First-principles data

Crystal  Space group  Theory  Result  experiment
CaBi2HfO6  R3  r²SCAN  refractive indices for light polarised (across c) 2.259; refractive indices for light polarised (along c) 2.202  -
rhombohedral Pb$_{5}$Zr$_{3}$Ti$_{2}$O$_{15}$  R3m  r²SCAN  refractive indices for light polarised (across c) 2.468; refractive indices for light polarised (along c) 2.368  PbZr0.6Ti0.4O3 (alloy, R3m): refractive index = 2.45 (film, at 800 nm, ellipsometry)
triclinic Ba(PF$_{6}$)$_{2}$  P1  r2SCAN and r2SCAN+rVV10  refractive indices for light polarised (at θ = 29° from z and φ = −172° from x) 1.388; refractive indices for light polarised (at θ = 61° from z and φ = 0° from x) 1.396; refractive indices for light polarised (at θ = 86° from z and φ = 92° from x) 1.403  -
hexagonal LiBaAs  P$\bar{6}$m2  r2SCAN and r2SCAN+rVV10  refractive indices for light polarised (across c) 2.706; refractive indices for light polarised (along c) 3.104  -